DFT results

HSE06 gives MgSnN2 in P41212 a theoretical energy band gap of 2.31 eV. In the lab, MgSnN2 (alloy, Fm-3m) shows a band gap of 2.3 eV.

r2SCAN predicts that Li₃Ni₂Sb₂ in I-42d has a ρ_calc of 5.94 g/cc, a formation energy with respect to competing phases of 51 meV per atom, a cohesive energy per atom of 3.18 eV atom⁻¹ and a N(E_F) of 0.48 per eV per atom.

r2SCAN+U predicts that NiF4 in Cmce has a ρ_calc of 3.92 g/cc, a formation energy with respect to competing phases of 96 meV per atom and a N(E_F) of 0.43 per eV per atom.

PBEsol predicts that Nb₂SeS₃ in P-3m1 has a V/N of 19.2 Å³ per atom.

PBEsol predicts that NiRhAl in P3m1 has a ρ(300 K) of 9.8 uOhm cm.

r2SCAN+rVV10 gives kesterite Ag₂ZnGeSe₄ a magnetic moment per atom of 0.00 μ_B/atom.

PBE predicts that AgZnF₃ in Pm-3m has a ρ_calc of 5.68 g/cc, a formation energy with respect to competing phases of 37 meV per atom and a cohesive energy per atom of 3.14 eV atom⁻¹.

PBEsol gives YScAl₂N₄ in P4mm a formation energy of -1.47 eV atom⁻¹.

vdW-DF3-opt2 predicts that ZrPCl in Pmmn has an exfoliation energy of 17.4 meV Å⁻².

PBEsol with the coupling to phonons gives vulcanite CuTe in Pmmn an electronic heat capacity coefficient γ_el of 2.57 mJ/(mol K²).

r2SCAN predicts that Mo₂Sb₃BO₁₂ in C2/c has a V/N of 12.9 Å³ per atom.

r2SCAN predicts that a two-dimensional crystal of BiSbSeTe₂ has an electron affinity of 4.39 eV.